Simulation summary

1. AgVO3 [R-3]: r2SCAN+U volume 11.9 Å³/atom; vs experimental value: AgVO3 (C2/c): volume 14.08 Å³/atom (diffraction)
2. SrTi2ZrO6 [P4/mmm, No. 123]: MACE-MPA-0 (machine-learned potential) volume 11.8 Å³/atom
3. Ta2Nb3B6 [Cmmm, No. 65]: GGA-PBE density 9.84 g/cm³, energy above competing phases 1 meV/atom, cohesive energy 7.60 eV/atom, states at Fermi level 0.26 per eV per atom
4. CSi2 [C2/m, No. 12], (010) slab, 6.5 Å thick layer: non-SCC DFTB (tight binding) surface energy 1.58 J/m2
5. Sr2HfSnO6 [P2_1/c, No. 14]: r²SCAN formation energy -3.07 eV/atom
6. Zr6CoAs2 [P-62m, No. 189]: r²SCAN phonon-limited resistivity at 300 K along the best direction in r2SCAN 31.42 μΩ cm
7. CsTaO2F2 [P-62m, No. 189]: r²SCAN electronic permittivity by r2SCAN 3.04
8. CsPbBiF6 [Ima2, No. 46]: r²SCAN volume 24.1 Å³/atom
9. PbI2, sheet, two layers, turned 180°, I over a deeper I: DFT-LDA binding energy of the two layers 0.134 J/m²
10. kotulskite (PdTe) [P63/mmc], +1.5% biaxial strain in the (0001) plane, other dimensions held: GGA-PBEsol mean distance to the nearest neighbour 2.810 Å, shortest distance from Te to its first shell of neighbours 2.812 Å, longest distance from Te to its first shell of neighbours 2.812 Å
11. AcNi2 [P6/mmm, No. 191]: r²SCAN largest atomic moment 0.41 μB, magnetisation 0.00 T, size of the spin polarisation at Fermi level 0.0 %, lead of parallel spins over the best other order -6 meV per magnetic atom
12. RbTlSn2F6 [P1, No. 1]: r2SCAN+rVV10 shear modulus 6 GPa, Young's modulus 17 GPa
13. NaBaVS4 [Ama2, No. 40]: GGA-PBE net magnetic moment 0.00 μB/atom
14. Lu3CdN [Pm-3m, No. 221]: r²SCAN shear modulus 80 GPa, Young's modulus 189 GPa
15. Ti2NiBe3 [R-3m, No. 166]: r²SCAN volume 11.3 Å³/atom
16. SnZnS2 [P-4m2]: r²SCAN (remark: doubtful: the gap is so narrow that the bands may be inverted) mean electron effective mass 0.35 m_e